First-principles data

Cu2Y2S5 [P42/m, No. 84] was studied in PET-OMat-S (machine-learned potential) (remark: without LO-TO splitting), where its highest zone-center phonon equals 319 cm-1.
Within r²SCAN, ZnNiCr4Se8 [F-43m] (remark: has imaginary modes; without LO-TO splitting) is found to have a highest zone-center phonon of 295 cm-1.
In the lab, AlLaGe (I41md) shows a highest zone-centre phonon of 353 cm⁻¹ (body-centred tetragonal, single crystal, 300 K, polarised Raman). AlLaGe [I41md, No. 109] was studied in r²SCAN (remark: without LO-TO splitting), where its highest zone-center phonon equals 353 cm-1.
InSbS2 [R-3m, No. 166] was studied in r²SCAN+rVV10 (remark: has imaginary modes; without LO-TO splitting), where its highest zone-center phonon equals 334 cm-1.
Within PET-OMAD-S (machine-learned potential), TaGeW2Si2 [Amm2, No. 38] (remark: without LO-TO splitting) is found to have a highest zone-center phonon of 404 cm-1.
Within r²SCAN, AgCu [P21/m, No. 11] (remark: without LO-TO splitting) is found to have a highest zone-center phonon of 197 cm-1.
Cu3Ta [P-6m2, No. 187] was studied in PET-OMat-S (machine-learned potential) (remark: without LO-TO splitting), where its highest zone-center phonon equals 231 cm-1.
Within LDA, Li6S2Se [I4/mmm] (remark: without LO-TO splitting) is found to have a highest zone-center phonon of 509 cm-1.
Within r²SCAN, ordered AlP0.2Sb0.8 [I-4, No. 82] (+2.4% biaxial strain in the (001) plane) (remark: without LO-TO splitting) is found to have a highest zone-center phonon of 376 cm-1.
half-Heusler SnAuSc [F-43m, No. 216] was studied in r²SCAN (remark: without LO-TO splitting), where its highest zone-center phonon equals 207 cm-1.
Within PET-OMAD-S (machine-learned potential), Zn4S2SeTe [Cm, No. 8] (on the lattice of Sn4S2SeTe) (remark: without LO-TO splitting) is found to have a highest zone-center phonon of 333 cm-1.
CaRb2Cl2Br2 [I4/mmm, No. 139] was studied in HSE06 (remark: without LO-TO splitting), where its highest zone-center phonon equals 281 cm-1.